According to DFT (PBEsol), a (0001) slab of RuRh (P-3m1, No. 164) (t_film = 17.1 Å) has an E_surf of 2.22 J/m^2.
At the r2SCAN+D3(BJ)-ATM level, a sheet of WMo2ReSe8 (Pm, No. 6) (1 monolayer) shows a formation enthalpy of -0.50 eV atom⁻¹.
At the r2SCAN meta-GGA level, tungsten trioxide (Cmcm, No. 63) shows a calculated band gap of 1.90 eV. Experiment gives WO3 (P21/c) a band gap of 2.75 eV (crystalline).
According to r2SCAN meta-GGA, Dy3Mn3Ga2Si (P-62m, No. 189) has a stiffness matrix element C11 of 134 GPa, a stiffness matrix element C12 of 40.2 GPa, a stiffness matrix element C13 of 56.2 GPa, a stiffness matrix element C33 of 130 GPa and a stiffness matrix element C44 of 78.2 GPa.
At the r2SCAN meta-GGA level, PbSb2O6-type SrSb2O6 (P-31m) (at 600 K) shows a force from third-order IFCs as % of that from second-order IFCs at classical thermal displacements of 19, a 4ph percentage of the scattering rate of heat-carrying modes of 10 and a percentage of κ_lat carried by phonon coherences of 6.
According to r2SCAN+U, NiCoFeO4 (Imma, No. 74) has a root-mean-square displacement of Ni along one axis at 0 K of 0.037 angstrom, a root-mean-square displacement of Co along one axis at 0 K of 0.033 angstrom, a root-mean-square displacement of Fe along one axis at 0 K of 0.037 angstrom and a root-mean-square displacement of O along one axis at 0 K of 0.051 angstrom.
At the r2SCAN meta-GGA level, BaCaMg2In2 (P-3m1, No. 164) shows an atomic volume of 31.3 Å^3/atom.
At the DFT (PBEsol) level, MoCo4 (I4/m, No. 87) shows a bulk modulus B0 of 250 GPa.
At the r2SCAN+U level, ZnCoF5 (P21/c, No. 14) shows a Co–F nearest-neighbor distance of 1.84 angstrom and a Zn–F nearest-neighbor distance of 1.91 angstrom.
According to r2SCAN meta-GGA, Ra2LaPaO6 (Fm-3m, No. 225) has an atomic volume of 18.8 Å^3/atom.
According to HISS, AlB2-type titanium diboride has an atomic volume of 8.3 Å^3/atom. As measured, it has a volume of 8.59 Å³/atom (diffraction).
At the r2SCAN+rVV10 level, AgIn2AsSe2 (Cm, No. 8) shows a bulk modulus B0 of 55 GPa.
According to r2SCAN meta-GGA, TaMnCoIr (Pmmm) has an electric field gradient Vzz at Ta of 13.4 ×10²¹ V/m², an absolute value of the nuclear quadrupole coupling constant of tantalum of 1029 MHz, a highest nuclear quadrupole resonance frequency of tantalum of 219 MHz, an electric field gradient Vzz at Mn of -1.95 ×10²¹ V/m² and an asymmetry parameter η of the Mn EFG tensor of 0.35.
At the r2SCAN meta-GGA level, Ta3Ag2Au2 (I4/mmm, No. 139) shows a G-modulus of 56.8 GPa and an elastic modulus (E) of 153 GPa.
At the r2SCAN meta-GGA level, Sc4PTeSe2 (P2/m) shows a real part of the dielectric constant at a wavelength of 633 nm of 1.1 and an ε2 at 633 nm of 6.1.
According to DFT (PBEsol), ScTaB4 (P6/mmm) has an atomic volume of 9.3 Å^3/atom.
At the r2SCAN meta-GGA level, Mo2Cr21C6 (Fm-3m, No. 225) shows a net spin moment of 0.04 μB/atom.
At the r2SCAN+rVV10 level, Ba2ScP2 (Ibam) shows a Sc–P nearest-neighbor distance of 2.59 angstrom and a Ba–P nearest-neighbor distance of 3.22 angstrom.
At the DFT (PBEsol) level, Mg2In3AlO8 (R-3m, No. 166) shows a second-order elastic constant C13 of 92.17 GPa, a second-order elastic constant C33 of 264.8 GPa, a second-order elastic constant C44 of 62.61 GPa, a ν (Hill average) of 0.306, an aggregate compressional wave velocity VP of 6.613 km/s and a transverse sound velocity vt of the polycrystalline aggregate of 3.499 km/s.
According to r2SCAN+rVV10, CH3EuO7S (P43, No. 78) has a stiffness matrix element C11 of 118 GPa, a stiffness matrix element C12 of 34.3 GPa, a stiffness matrix element C13 of 41.2 GPa, a stiffness matrix element C33 of 89.6 GPa, a stiffness matrix element C44 of 34.2 GPa and a stiffness matrix element C66 of 19.4 GPa.
According to r2SCAN+rVV10, C11H14O5 (P21, No. 4) has a formation enthalpy of -0.37 eV atom⁻¹.
At the r2SCAN meta-GGA level, Ag5Au6Ga (Cmmm, No. 65) shows an avg. Bader vol. (Ag) of 15.8 Å3, an avg. Bader vol. (Au) of 19.1 Å3 and an avg. Bader vol. (Ga) of 13.5 Å3.
According to r2SCAN+U, Cr(SeO3)2 (P21/c) has an E above hull of 0.0 meV per atom and a ρ_calc of 3.92 g/cc.
According to HSE06 hybrid DFT, FeTaNbO6 (P42nm, No. 102) has a highest Fe on-site moment magnitude within atom-centered spheres of 3.50 Bohr magnetons.
According to HSE06 hybrid DFT, La3O3(PO4) (C2/m, No. 12) has a calculated minimum vertical gap between the valence and conduction bands of 5.57 eV and a calculated band gap with SOC of 5.56 eV.
At the r2SCAN shifted to the HSE06 gap level, Pb2Gd2O7 (Fd-3m) shows a coefficient of direct absorption for 589 nm light of 0.00 per μm and an ideal solar cell efficiency η (thickness L = 0.5 μm, direct absorption) of 4.0 %.
At the r2SCAN+rVV10 with dielectric-dependent hybrid r2SCAN band edges level, cubic CuBr(100)/tetragonal AlGaAs2(001) [zincblende (100)], fit 4 (remark: not checked against measurements) shows a VBO (CuBr relative to AlGaAs2) of -0.21 eV and a CBO (CuBr relative to AlGaAs2) of 0.61 eV.
At the r2SCAN with HSE06 band edges level, Mg on Cu's site in SrLuCuS3 (Cmcm) (in the growth that favours it most) shows a formation energy (charge +1, Fermi level at VBM) of -0.24 eV and a formation energy (charge 0, Fermi level at VBM) of 1.99 eV.
According to r2SCAN meta-GGA, YSc5P6 (C2/m, No. 12) has a reflectivity (450 nm) of 39 %, a reflectivity (550 nm) of 40 %, a reflectivity (633 nm) of 41 % and a reflectivity (650 nm) of 42 %.
According to HSE06 hybrid DFT, chromia (R-3c, No. 167) has an electronic part of the relative permittivity (εel) of 5.23, an index of refraction (n) of 2.29, an optical birefringence of 0.042, a sub-gap reflectivity R of 0.153 and an electronic polarizability αe of 6.78 Å³ per formula unit. In the lab, Cr2O3 (R-3c) shows an electronic permittivity of 6.5 (from n squared) and a refractive index of 2.551 (hexagonal, at 589 nm).
According to r2SCAN with HSE06 band edges, a V(Sr) center in Sr2(NO3)(OH)3 (P-62m, No. 189) has a photoluminescence linewidth at 300 K for recombination of a conduction-band electron with the defect in charge state -1 of 0.79 eV.
According to r2SCAN+rVV10 shifted to the HSE06 gap, Na2PdTe2 (Cmc21, No. 36) has a real part of the refractive index for E ∥ a at 589 nm of 4.47, a RI at 589 nm (along b) of 3.14 and an index of refraction along c at a wavelength of 589 nm of 3.57.